DFT results

crystal, symmetry, system, theory, remark, result, expt.
MoVTiC2, R3m, -, DFT-PBEsol, -, bulk modulus 248 GPa, -
PdTa2S6, C2/m, "2D sheet, N = 2 layers", rev-vdW-DF2, -, cleavage energy 0.46 J/m², -
dimanganese boride, P4/mmm, -, DFT-r2SCAN, -, largest atomic moment 3.48 μB; magnetisation 2.05 T; size of the spin polarisation at Fermi level 23 %; lead of parallel spins over the best other order 57 meV per magnetic atom, -
InMg2Li2, R-3m, -, "r2SCAN, for the best-conducting or the mean polarisation", above a zero of ε1 at 0.97 eV that is too damped to count, energy of the lowest plasmon for the best-conducting or the mean polarisation 10.93 eV, -
Mo3Ni2K8O16, P1, -, r2SCAN+U, -, theoretical least direct gap 2.06 eV, -
Cu2BaS2, I4/mmm, -3% (001) biaxial strain, DFT-PBEsol, without LO-TO splitting, top optical phonon 313 cm⁻¹, -
Ni2YSi2, I4/mmm, -, LAK, -, volume 15.2 Å³ per atom, volume 14.97 Å³/atom (diffraction)
barium hexafluorosilicate, F-43m, -, DD-RSH-CAM with spin-orbit coupling, -, theoretical band gap 14.92 eV, -
Sn3S4Se2, C2/m, "2D sheet, N = 2 layers", vdW-DF-C09, -, cleavage energy 0.35 J/m², -
defect chalcopyrite cadmium gallium telluride, -, -, a fit to the RPA's screening (on r2SCAN's bands), -, inverse range of the screening 1.15 Å⁻¹, -
Zr2I3Br, P21/m, -, r2SCAN+rVV10, -, net moment 0.00 μB per atom, -
ReRhAs2Te2, P21, -, r2SCAN+rVV10, -, theoretical band gap 0.00 eV, -
MoNbCa2O6, P21/c, -, DFT-r2SCAN, -, density 5.00 g/cm³; energy above competing phases 26 meV/atom; cohesive energy 6.23 eV/atom, -
MoVN2, Imm2, -, DFT-r2SCAN, -, energy of formation -0.91 eV per atom, -
Ti2SnB2, P-6m2, -, DFT-PBE, -, energy of formation -0.78 eV per atom, -
hcp lutetium, -, external pressure of 2 GPa, DFT-r2SCAN, -, volume 27.8 Å³ per atom, Lu (P63/mmc) at ambient pressure: volume 29.69 Å³/atom (diffraction)